Simulation summary

According to PBEsol, quasi-harmonic to first order, HfAuAl (F-43m) has an average linear thermal expansion coefficient at 300 K (PBEsol) of 7.4 10⁻⁶/K, an average α_L (PBEsol, 300–1000 K) of 7.7 10⁻⁶/K, an average Grüneisen parameter at 300 K (PBEsol) of 1.52 and a PBEsol temperature derivative of pressure at constant volume at 300 K of 2.94 MPa/K. At the r2SCAN+rVV10 level, Mg2GeSe4 (I-42m) shows a volumetric mass density of 3.82 g cm⁻³, an energy relative to competing phases of 58 meV atom⁻¹ and a cohesion energy of 3.58 eV per atom. At the PBEsol level, LiPtAl2 (Fm-3m) (on the lattice of LiPtGa2) shows a minimum optical phonon frequency ω_min at the Γ point (imaginary modes negative) of 183.5 cm^-1. At the PBEsol level, B2NP (P-4m2) shows a length of lattice vector a of 2.886 Å, a lattice parameter c of 4.134 Å, a volumetric mass density of 3.212 g cm⁻³ and a mean nearest-neighbor separation of 1.728 Å. At the r2SCAN level, LuCo2InO6 (P2_1/m) (spin-unpolarized) shows a formation energy of -2.04 eV per atom. According to r2SCAN, U3ZrN4S2 (P-3m1) (remark: the crystal is unstable) has an energy liberated by reaction with solid H2O of 1.15 eV per molecule. According to PBE, As substituting for Si (3-fold site) in SiSn (Ama2) (1 in 16) (remark: doubtful: it includes the strain energy of another functional's geometry) has a substitutional energy of -0.48 eV. According to LDA, D022 vanadium trialuminide (I4/mmm) (remark: doubtful) has a DOS within ~0.2 eV of E_F of 0.213 states/eV per atom. According to r2SCAN+rVV10, YZnSi (P6_3/mmc) has a volumetric mass density of 5.21 g cm⁻³, an energy relative to competing phases of 8 meV atom⁻¹, a cohesion energy of 4.35 eV per atom and a Fermi-level density of states of 0.44 per eV per atom. According to r2SCAN, SrAl4O7 (C2/c) has an atomic volume of 13.1 Å³/atom. As measured, it has a volume of 13.03 Å³/atom (diffraction). According to PBEsol, Zr2CN (P4/nmm) (superlattice with 2/2 periodicity) has a phonon-limited basal-plane resistivity at 300 K of 10.79 μΩ·cm, an e-ph resistivity at 300 K (I ∥ c) of 26.97 μΩ·cm, an e-ph coupling constant of 0.362 and an electron mean free path λ (300 K) of 11.44 nm. At the r2SCAN level, FeAsP (Pmn2_1) shows a volumetric mass density of 6.50 g cm⁻³, an energy relative to competing phases of 31 meV atom⁻¹ and a cohesion energy of 3.91 eV per atom. According to r2SCAN+rVV10, from the optical spectrum, Hf4C3F2 (P-3m1) has a plasma frequency ω_p of the free electrons of 3.82 eV. According to r2SCAN+U, CaMnTc2O6 (Pmn2_1) has a volumetric mass density of 5.75 g cm⁻³ and an energy relative to competing phases of 18 meV atom⁻¹. According to r2SCAN, ThAu2Ge2 (I4/mmm) has a volumetric mass density of 12.54 g cm⁻³, an energy relative to competing phases of 72 meV atom⁻¹, a cohesion energy of 4.58 eV per atom and a Fermi-level density of states of 0.31 per eV per atom. At the r2SCAN+U+rVV10 level, dicalcium ferrite (C2) shows a max. atomic moment of 3.64 μB, a magnetization of 0.00 T and a lowest energy among non-FM spin configurations, referenced to FM of -213 meV per magnetic atom. In the lab, Ca2Fe2O5 (Pnma) shows an ordered moment of 4.5 μB (for Fe, 4.2 K).